At the the learned potential PET-MAD, at its own relaxed structure and not DFT's level, HP1-SiS$_2$ shows a volume in a learned potential, at its own relaxed structure of 24.36 Å³ per atom, a formation energy in a learned potential, at its own relaxed structures of -0.747 eV per atom and an energy above rivals in a learned potential, at its own relaxed structures of 11 meV per atom. Experimentally, SiS2 (I-42d) has a volume of 21.34 Å³/atom (diffraction). Experimentally, SiS2 (Ibam) has a formation enthalpy of -250.6 kJ/mol (298 K).